First-principles data

r2SCAN meta-GGA predicts that Ba5Zr5Ge2S19 (space group P21) has a total magnetic moment per atom of 0.0 μB per atom.

optB86b-vdW gives TlBiSe2 (space group R-3m) a density of 7.97 g cm⁻³ and an energy relative to competing phases of -59 meV per atom.

DFT (PBEsol) gives CaO6PbZr2 (space group #25) (remark: doubtful) a m_h* (harmonic average over directions) of 2.304 m0.

DFT-LDA gives silver chromium diselenide (space group #160) (spins alternating (10-10) planes) a highest spin moment of any atom of 2.942 μB. When AgCrSe2 (R3m) is measured, the ordered moment is 2.55 μB (for Cr, powder neutron diffraction).

HSEsol predicts that K2PdSe2 (space group #71) has a calculated lowest direct bandgap of 2.38 eV, a density of 4.32 g cm⁻³ and an energy relative to competing phases of -51 meV per atom.

r2SCAN meta-GGA predicts that fluorite-type PtSn2 (space group #225) has a room-temperature resistivity of 11 uOhm cm.

DFT (PBEsol) gives Heusler Ga2IrLi (at 3 GPa) a C44 of 94.74 GPa and a Voigt-Reuss-Hill Poisson ratio ν_VRH of 0.366.

DFT (PBE) predicts that P2Rh2Sr (space group #139) has a density of states N(E) averaged over approximately E_F ± 0.2 eV of 0.684 states/eV per atom.

r2SCAN meta-GGA predicts that Co3FeSi4Zr2 (space group #115) has a calculated energy gap of 0.0 eV.

DFT (PBEsol) predicts that Co4Ge4Na3 (space group #217) has a mean atomic volume of 16 Å³ per atom.

PBEsol, Reuss's bound at 300 K predicts that B3 magnesium selenide has a Reuss lower bound on the bulk modulus at T = 300 K from GGA-PBEsol of 47 GPa. In the lab, MgSe (Fm-3m) shows a bulk modulus of 62.8 GPa (powder, energy-dispersive X-ray diffraction under pressure).

r2SCAN+D4 gives MgO (space group Fm-3m) (+3.38% shear strain between [001] and [110]) a calculated E_g (direct) of 5.679 eV. Experimentally, unstrained MgO (magnesia, Fm-3m) has a band gap of 7.8 eV.

DFT-LDA gives chalcopyrite cadmium germanium arsenide a modulus of rigidity (Hill average) of 31.43 GPa, an E_Hill of 81.17 GPa, a C11 of 96.13 GPa, a C12 of 50.79 GPa, a C13 of 51.16 GPa and a C33 of 86.24 GPa. When it is measured, the shear modulus is 29.5 GPa, the Young's modulus is 74 GPa, the C11 is 98 GPa (single crystal), the C12 is 59.6 GPa (tetragonal, single crystal, 298 K), the C13 is 59.7 GPa (tetragonal, single crystal, 298 K) and the C33 is 83.4 GPa (tetragonal, single crystal, 298 K).

r2SCAN meta-GGA predicts that YAg2Cd (space group Fm-3m) has a mean atomic volume of 21 Å³ per atom.

DFT (PBEsol) gives B2 CuPd (space group Pm-3m) a density of states N(E) averaged over approximately E_F ± 0.2 eV of 0.686 states/eV per atom, an average Fermi velocity of 3.714 10⁵ m/s, a modulus of rigidity (Hill average) of 53.25 GPa, an E_Hill of 145.8 GPa, a C11 of 209.3 GPa and a C12 of 174.2 GPa.

DFT (PBEsol) gives CHf2Ru (space group #194) a room-temperature resistivity of 35 uOhm cm.